## Fe₂Ti₂O₇ in C2/m
r²SCAN+U results
volume per atom: 10 A^3/atom

## strontium chromate(VI) (SrCrO₄) in I4₁/amd
DFT-HSE06 results
computed band gap Eg: 3.9 eV
experiment: SrCrO4 (P21/c): band gap = 2.44 eV (powder, UV-visible diffuse reflectance)

## barium indium oxide (Ba₂In₂O₅) in C2/c
GW (G0W0 from r²SCAN) results
computed band gap Eg: 2.4 eV
experiment: Ba2In2O5 (Ima2): optical gap = 2.94 eV (at an unstated temperature, by diffuse reflectance spectroscopy, on a polycrystal)

## TaPt₃ in P2₁/m
DFT-r2SCAN results
density of states at the Fermi energy: 0.32 per eV per atom